DFT results

| compound | symmetry | system | method | remark | result | experimental value |
|---|---|---|---|---|---|---|
| rhombohedral CaIn₂SnO₆ | #146 | - | DFT-HSE06 | - | electronic permittivity 3.84; refractive index 1.96; birefringence 0.044; reflectance below the gap 0.105; electronic polarisability 15.1 Å³ per formula unit | - |
| monoclinic K₂USb₂Se₆ | #12 | - | r2SCAN+rVV10 | - | net moment 0.00 μB/atom | - |
| rhombohedral Ga₃Al₄P₇ | #146 | neutral V_{Ga} defect, 28-atom supercell, elemental reference states | DFT-PBEsol | doubtful | defect formation energy 4.74 eV | - |
| tetragonal Si₄CGe₃ | #115 | neutral V_{C} defect, 64-atom supercell, elemental reference states | DFT (LDA) | doubtful: it includes the strain energy of another functional's geometry | defect formation energy -0.19 eV | - |
| triclinic NaCuSc₂Cl₈ | #2 | - | DFT-HSE06 | - | calculated least direct gap 2.55 eV; calculated band gap with spin-orbit coupling 2.54 eV | - |
| tetragonal PbCdS₂ | #122 | - | DFT-r2SCAN | - | mean electron mass 0.54 m_e | - |
| monoclinic Fe₂Pd₇ | #12 | - | DFT-r2SCAN | - | density 10.90 g/cm³; energy above competing phases 9 meV/atom; cohesive energy 4.37 eV/atom; states at Fermi level 0.59 per eV per atom | - |
| cubic TaMo₃ | #225 | - | rev-vdW-DF2 | - | volume 16.1 Å³/atom | - |
| monoclinic RbSb | #14 | - | r2SCAN+rVV10 | - | energy above hull 0.0 meV/atom; cohesive energy 2.38 eV/atom; density 4.16 g/cm³; formation energy with spin-orbit coupling -0.572 eV/atom | RbSb (P212121): density 4.08 g/cm³ (X-ray), formation enthalpy -0.5182 eV/atom (298.15 K, National Bureau of Standards selected value) |
| rhombohedral Sc₆PoO₁₂ | #148 | - | DFT-HSE06 | - | calculated least direct gap 3.39 eV; calculated band gap with spin-orbit coupling 3.43 eV; calculated least direct gap with spin-orbit coupling 3.43 eV | - |
| triclinic PdAu₂F₆ | #2 | valence-band holes | r2SCAN + SOC | The undoped crystal's own electrons and holes change the coefficient by 10 μV/K or more up to 10²⁰ per cm³ at 600 K and up to 10²¹ at 900 K, and the second set's often at heavier doping and lower temperature too. Those values, of which some even have their sign reversed, hang on the gap, and on giving electrons and holes the same relaxation time. r2SCAN usually makes a gap too narrow. HSE06 gives these bands a gap of 1.90 eV; The holes are so heavy that they may hop rather than move in bands, which the calculation assumes | Seebeck coefficient at 600 K (doping 1e+18 per cm³) -393 μV/K; Seebeck coefficient at 600 K (doping 1e+19 per cm³) -195 μV/K; Seebeck coefficient at 600 K (doping 1e+20 per cm³) 366 μV/K; Seebeck coefficient at 600 K (doping 1e+21 per cm³) 209 μV/K | - |
| DyHO2 | P21/m | on the lattice of SmHO2 | DFT-PBEsol | - | calculated band gap 0.00 eV | - |